First-principles data

formula, space group, lab value, functional, remark, ΔEf [eV per atom]
Na₃NiH₅, "Cmcm, No. 63", -, DFT-r2SCAN, -, -0.25
Ca₃RhBi₂, "Pnma, No. 62", -, r²SCAN+rVV10, -, -0.84
IrGe, Pnma, "formation enthalpy -66.21 kJ/mol, or -0.3431 eV/atom (direct synthesis calorimetry)", DFT-HSE06, doubtful: it includes the strain energy of another functional's geometry, -0.46
Y₃PdPt₂In₃, "P-62m, No. 189", -, DFT-r2SCAN, -, -1.07